{"compound": "hafnium trisulfide", "space_group": "No. 11", "method": "DD-r2SCANH", "calculated largest energy gap near the Fermi level [eV]": 2.236, "calculated energy of the lowest unoccupied state relative to the highest occupied state [eV]": 2.236, "expt.": "optical gap 1.95 eV (ZrSe3 type, diffuse reflectance spectroscopy)"}
{"compound": "TiMnFePt", "space_group": "No. 216", "system": "+1.5% biaxial strain in the (001) plane", "method": "PBEsol+DMFT", "maximum dynamically screened moment of a d shell in the paramagnetic state [μ_B]": 3.587, "largest instantaneous d-shell magnetic moment [μ_B]": 3.734}
{"compound": "ScPtAl", "space_group": "No. 62", "method": "the bands' velocities (r2SCAN, with PBEsol's spin-orbit correction)", "intraband plasma energy at the r2SCAN level [eV]": 3.36}
{"compound": "amorphous Zr71Ta19Cu10", "method": "r2SCAN", "remark": "a learned potential made the glass; some cells are partly ordered; not converged", "thermopower at 300 K [μV K⁻¹]": 2.8}
{"compound": "LaPd₄Ge", "space_group": "No. 65", "method": "r2SCAN", "C44 [GPa]": 17.5, "C55 [GPa]": 56.1, "C66 [GPa]": 32.4}
{"compound": "RbKMnI₄", "space_group": "No. 11", "method": "r2SCAN+U+rVV10", "E_above_hull [meV per atom]": 7, "D_calc [g/cm³]": 3.83, "ΔEf with SOC [eV/atom]": -1.316}
{"compound": "ZrPdPt₄", "space_group": "No. 63", "method": "r2SCAN", "density of states at the Fermi energy including spin-orbit interaction [per eV per atom]": 0.58}
{"compound": "Pt2GeO6", "space_group": "C2/m", "system": "holes", "method": "r2SCAN+SOC", "Seebeck coefficient α for a doping density of 1e+18/cm³ at 300 K [μV K⁻¹]": 696, "Seebeck coefficient α for a doping density of 1e+19/cm³ at 300 K [μV K⁻¹]": 497, "Seebeck coefficient α for a doping density of 1e+20/cm³ at 300 K [μV K⁻¹]": 301, "Seebeck coefficient α for a doping density of 1e+21/cm³ at 300 K [μV K⁻¹]": 124}
{"compound": "Rb₃AuBr₆", "space_group": "No. 71", "method": "r2SCAN+rVV10", "average Bader charge of Rb [e]": 0.85, "average Bader charge of Au [e]": 0.44, "average Bader charge of Br [e]": -0.50}
{"compound": "Ta2C", "space_group": "P-31m", "method": "r2SCAN", "lowest optical-branch frequency at the BZ center (negative for an imaginary mode) [1/cm]": 115.3}
{"compound": "tavorite LiFe(SO4)F", "space_group": "P-1", "method": "r2SCAN+U", "Néel temperature [K]": 15, "mean-field ordering temperature [K]": 45, "Curie-Weiss temperature θCW [K]": -45, "bandwidth of spin-wave excitations [meV]": 6.2, "spin-wave velocity along the fastest direction [km/s]": 3.0, "slowest magnon speed [km/s]": 0.38, "expt.": "Néel temperature 25 K (by magnetic susceptibility)"}
{"compound": "C₄H₁₀NO₅Re", "space_group": "No. 29", "system": "at 1 GPa", "method": "vdW-DF-cx", "remark": "doubtful", "conduction-band effective mass [mₑ]": 8.24}
{"compound": "Pnma SnSe(100) covered by P3̄m1 BaMg₂As₂(101̄1)", "method": "r2SCAN+rVV10", "work of interfacial separation [J/m^2]": 0.57, "shortest nearest-neighbor distance across the interface [Å]": 2.70, "interface dipole (ID) [eV]": -0.72}
{"compound": "C₅₆Si₄₄ glass (ρ = 2.537 g/cm³)", "method": "r2SCAN+rVV10", "remark": "a learned potential made the glass; the glass is under strong stress", "Cahill-Pohl minimum thermal conductivity at 300 K [W m-1 K-1]": 1.5, "κ_min (Cahill-Pohl, high-T limit) [W m-1 K-1]": 2.3, "longitudinal speed of sound [km/s]": 9.92, "vT [km/s]": 6.32}
{"compound": "NiCo2Te6", "space_group": "P-31m", "method": "r2SCAN+rVV10", "density of states at the Fermi energy including spin-orbit interaction [per eV per atom]": 0.38}
{"compound": "Sr(BF₄)F", "space_group": "No. 15", "method": "r2SCAN", "remark": "elastically unstable", "C46 [GPa]": -1.2}